DFT results

When a TaS$_5$(012) slab in P2$_1$/m (outermost layer a half layer of S, subsurface S, Ta, S, S, S, a half layer of S and S) is calculated with r²SCAN+rVV10, the work function Φ is 4.90 eV.

When a TiCrAl$_6$(001) slab in P4/mmm (outermost layer 2 Al, subsurface TiAl) is calculated with r2SCAN, the work function Φ is 4.23 eV.

We ran r2SCAN on a Sc$_2$Pt(101) slab in Pnma (outermost layer Pt, subsurface Sc) and found that its work function Φ is 3.50 eV.

When the (110) surface of YbSn3 in Pm-3m (ending in half a plane of YbSn over 2 Sn) is calculated with r2SCAN, the work function Φ is 3.60 eV.

When a LaIr$_3$Ga$_2$(30$\bar{3}$1) slab in P6/mmm is calculated with r2SCAN, the work function Φ is 4.11 eV.

We ran r2SCAN on a Hf$_2$TiPd$_4$As$_4$(001) slab in Pm (outermost layer Hf, subsurface As, Pd, Pd, As, Hf and Ti) and found that its work function Φ is 3.94 eV.

We ran r2SCAN on a Ca$_2$Ir$_3$O$_8$(10$\bar{1}$1) slab in R$\bar{3}$m (outermost layer Ca, subsurface 2 O) and found that its work function Φ is 3.61 eV.

When the (11$\bar{2}$0) surface plane of sudburyite (PdSb) is calculated with r²SCAN+rVV10, the work function Φ is 4.80 eV.

We ran r2SCAN on a HfZn$_3$Ga$_3$(112) slab in P4/mmm and found that its work function Φ is 4.16 eV.

We ran r2SCAN on the (001) surface plane of luberoite (Pt$_5$Se$_4$) (outermost layer Pt, subsurface 2 Se) and found that its work function Φ is 5.33 eV.

We ran r²SCAN+rVV10 on the (01-11) surface of 1T-NiTe2 in P-3m1 (ending in Te over Ni) and found that its work function Φ is 4.87 eV. Measurements on NiTe2 (P-3m1) find a work function of 4.5 eV (single crystal, (0001) face, 300 K, low-energy cutoff in two-photon photoemission).

When a (100) film of Rh2AgSn2 (about 11 Å thick (on the ordered crystal's own axes), with Ir for the outermost Rh) is calculated with r2SCAN, the work function Φ is 4.70 eV.

When a Li$_4$MgGe(10$\bar{1}$3) slab in P6/mmm is calculated with r2SCAN, the work function Φ is 2.87 eV.

We ran rev-vdW-DF2 on the (110) surface of VMnFeAl in F-43m (8.0 Å film) (remark: doubtful) and found that its work function Φ is 4.95 eV.

We ran r2SCAN on a Sn$_4$Sb(111) slab in C2/m and found that its work function Φ is 4.28 eV.

We ran r2SCAN on a Nd$_2$C$_2$S(101) slab in C2/c and found that its work function Φ is 2.60 eV.

When the (101) surface of Sc4SiSe3 in I4/mmm (ending in half a plane of ScSe over ScSe and ScSi) is calculated with r2SCAN, the work function Φ is 3.06 eV.

We ran r2SCAN on the (010) surface of Rh5Ga2As in Pbam (ending in Rh over Ga) and found that its work function Φ is 4.74 eV.

We ran RPBE on a RhPd$_2$(001) slab in I4/mmm and found that its work function Φ is 4.70 eV.

We ran HSE06 on the (10-11) surface of PtAg2 in P-3m1 (6.9 Å film) and found that its work function Φ is 4.53 eV.

We ran r2SCAN on the (100) surface of HfVP in Pnma (ending in P over V) and found that its work function Φ is 4.60 eV.

We ran r2SCAN on a Ca$_4$PtZn$_3$(010) slab in Pmm2 (outermost layer Ca$_2$Zn$_2$, subsurface Ca$_2$PtZn) and found that its work function Φ is 3.02 eV.

When an YCu$_3$O$_4$(110) slab in Pm$\bar{3}$n (outermost layer CuO$_2$, subsurface Cu) is calculated with r2SCAN, the work function Φ is 6.18 eV.

When a HfPdCu(110) slab in I4mm (7.1 Å thick film) is calculated with r2SCAN, the work function Φ is 4.32 eV.

When a RbEuS$_2$(0001) slab in R$\bar{3}$m is calculated with r2SCAN, the work function Φ is 1.80 eV.

When the (110) surface of Sr5Ge2P6 in Pbam (ending in Sr over P, Sr and GeP) is calculated with r²SCAN+rVV10, the work function Φ is 2.11 eV.

We ran r²SCAN+rVV10 on a Bi$_8$Se$_3$(0001) slab in R$\bar{3}$m (outermost layer Bi, subsurface Bi and Se) and found that its work function Φ is 4.52 eV.

We ran r2SCAN on the (10-10) surface of Nb2CP in P63/mmc and found that its work function Φ is 4.34 eV.

We ran r2SCAN on an AcInGe(151) slab in Cmcm and found that its work function Φ is 3.02 eV.

We ran r2SCAN on a ZrIrSi(100) slab in Pnma (outermost layer Zr, subsurface Ir) and found that its work function Φ is 2.63 eV.

We ran r2SCAN on the (110) surface of FeSi64 in P-43m (ending in 16 Si over 16 Si and 16 Si) and found that its work function Φ is 5.11 eV.

We ran r2SCAN on a LiCaO(111) slab in P4/nmm and found that its work function Φ is 2.42 eV.